| Formula | Space group | Theory | Result | experimental value |
|---|---|---|---|---|
| Na2CdUBr8 | P2/m | HSE | sizes of the largest moments within atomic spheres (U) 1.94 μB | - |
| FeScO3 | P63cm | HSE | sizes of the largest moments within atomic spheres (Fe) 3.90 μB; sizes of the largest moments within atomic spheres (O) 0.12 μB | FeScO3 (R3c): ordered moment = 3.71 μB (for Fe, 5 K, neutron powder diffraction) |